PET-OMAD-S (machine-learned potential) predicts that MgAgP (P4/nmm) has a lowest zone-centre optic mode frequency (negative when imaginary) of 65.62 cm^-1, a coefficient of linear expansion at room temperature averaged over the three principal axes of 23.81 ppm/°C, a linear thermal expansion coefficient perpendicular to the c axis at room temperature of 37.51 ppm/°C, a linear expansion coefficient α$_{∥c}$ at room temperature of -3.603 ppm/°C, a mean Gruneisen parameter ⟨γ⟩ (300 K) of 2.716 and a heat capacity C$_{p}$ at room temperature of 74.46 J/(mol K).
r2SCAN gives MgGeO3 (C2/m) a lowest zone-centre optic mode frequency (negative when imaginary) of 118.0 cm^-1, a coefficient of linear expansion at room temperature averaged over the three principal axes of 6.867 ppm/°C, a mean Gruneisen parameter ⟨γ⟩ (300 K) of 0.986, a heat capacity C$_{p}$ at room temperature of 89.05 J/(mol K) and a S(298.15 K) of 78.00 J/(mol K). Experiment gives MgGeO3 (R-3) a linear thermal expansion coefficient of 7.77 10⁻⁶/K (333 K, X-ray powder diffraction). Experiment gives MgGeO3 (phase not stated) a standard entropy of 70.5 J/(mol K) (298 K).
r2SCAN gives Ti$_{2}$W (I4/mmm) a lowest zone-centre optic mode frequency (negative when imaginary) of 164.5 cm^-1, a coefficient of linear expansion at room temperature averaged over the three principal axes of 4.975 ppm/°C, a mean Gruneisen parameter ⟨γ⟩ (300 K) of 0.871, a heat capacity C$_{p}$ at room temperature of 74.40 J/(mol K) and a S(298.15 K) of 108.00 J/(mol K).
r2SCAN predicts that PbTiO$_{3}$ (P2$_{1}$/m) has a lowest zone-centre optic mode frequency (negative when imaginary) of 45.47 cm^-1, a coefficient of linear expansion at room temperature averaged over the three principal axes of 13.80 ppm/°C, a mean Gruneisen parameter ⟨γ⟩ (300 K) of 0.853, a heat capacity C$_{p}$ at room temperature of 99.90 J/(mol K) and a S(298.15 K) of 124.90 J/(mol K). Experiment gives PbTiO3 (macedonite, P4mm) a heat capacity of 104.4 J/(mol K) (298.15 K) and a standard entropy of 111.9 J/(mol K) (298.15 K). Experiment gives PbTiO3 (perovskite, P4mm) a linear thermal expansion coefficient of -6 10⁻⁶/K (ceramic).
PBEsol predicts that La$_{2}$PAs (R$\bar{3}$m) has a lowest zone-centre optic mode frequency (negative when imaginary) of 100.5 cm^-1, a coefficient of linear expansion at room temperature averaged over the three principal axes of 9.048 ppm/°C, a mean Gruneisen parameter ⟨γ⟩ (300 K) of 1.403, a heat capacity C$_{p}$ at room temperature of 96.92 J/(mol K) and a S(298.15 K) of 145.40 J/(mol K).
PET-OMAD-S (machine-learned potential) predicts that WNi2 (Immm) has a lowest zone-centre optic mode frequency (negative when imaginary) of 149.0 cm^-1, a coefficient of linear expansion at room temperature averaged over the three principal axes of 7.997 ppm/°C, a mean Gruneisen parameter ⟨γ⟩ (300 K) of 1.919, a heat capacity C$_{p}$ at room temperature of 70.59 J/(mol K) and a S(298.15 K) of 88.56 J/(mol K).
r2SCAN predicts that MgSn$_{2}$ (R$\bar{3}$m) has a lowest zone-centre optic mode frequency (negative when imaginary) of 133.9 cm^-1, a coefficient of linear expansion at room temperature averaged over the three principal axes of 16.68 ppm/°C, a mean Gruneisen parameter ⟨γ⟩ (300 K) of 1.414, a heat capacity C$_{p}$ at room temperature of 74.52 J/(mol K) and a S(298.15 K) of 130.23 J/(mol K).
PBEsol gives trigonal BaSi$_{2}$ (P$\bar{3}$m1) a lowest zone-centre optic mode frequency (negative when imaginary) of 145.0 cm^-1, a coefficient of linear expansion at room temperature averaged over the three principal axes of 10.51 ppm/°C, a linear thermal expansion coefficient perpendicular to the c axis at room temperature of 12.25 ppm/°C, a linear expansion coefficient α$_{∥c}$ at room temperature of 7.048 ppm/°C, a mean Gruneisen parameter ⟨γ⟩ (300 K) of 1.144 and a heat capacity C$_{p}$ at room temperature of 69.72 J/(mol K). In the lab, BaSi2 (Pnma) shows a linear thermal expansion coefficient of 8.2 10⁻⁶/K (293 to 923 K) and a linear thermal expansion coefficient of 8.4 10⁻⁶/K (300 to 1373 K).
PBEsol predicts that AuAg (P-6m2) has a lowest zone-centre optic mode frequency (negative when imaginary) of 61.27 cm^-1, a coefficient of linear expansion at room temperature averaged over the three principal axes of 15.48 ppm/°C, a linear thermal expansion coefficient perpendicular to the c axis at room temperature of 15.65 ppm/°C, a linear expansion coefficient α$_{∥c}$ at room temperature of 15.12 ppm/°C, a mean Gruneisen parameter ⟨γ⟩ (300 K) of 2.771 and a heat capacity C$_{p}$ at room temperature of 51.08 J/(mol K). In the lab, Au0.5Ag0.5 (alloy, Fm-3m) shows a linear thermal expansion coefficient of 16.4 10⁻⁶/K (273 to 373 K, weighing in water at several temperatures).
PBEsol gives Os$_{2}$B$_{3}$ (P6$_{3}$/mmc) a lowest zone-centre optic mode frequency (negative when imaginary) of 92.82 cm^-1, a coefficient of linear expansion at room temperature averaged over the three principal axes of 4.218 ppm/°C, a linear thermal expansion coefficient perpendicular to the c axis at room temperature of 4.837 ppm/°C, a linear expansion coefficient α$_{∥c}$ at room temperature of 2.979 ppm/°C, a mean Gruneisen parameter ⟨γ⟩ (300 K) of 1.534 and a heat capacity C$_{p}$ at room temperature of 84.50 J/(mol K).
r2SCAN gives ZrPtSi (Pnma) a lowest zone-centre optic mode frequency (negative when imaginary) of 76.94 cm^-1, a coefficient of linear expansion at room temperature averaged over the three principal axes of 7.841 ppm/°C, a mean Gruneisen parameter ⟨γ⟩ (300 K) of 2.018, a heat capacity C$_{p}$ at room temperature of 68.67 J/(mol K) and a S(298.15 K) of 87.78 J/(mol K).
r2SCAN predicts that CdSbP (I2$_{1}$2$_{1}$2$_{1}$) has a lowest zone-centre optic mode frequency (negative when imaginary) of 50.04 cm^-1, a coefficient of linear expansion at room temperature averaged over the three principal axes of 8.323 ppm/°C, a mean Gruneisen parameter ⟨γ⟩ (300 K) of 0.658, a heat capacity C$_{p}$ at room temperature of 70.44 J/(mol K) and a S(298.15 K) of 114.81 J/(mol K).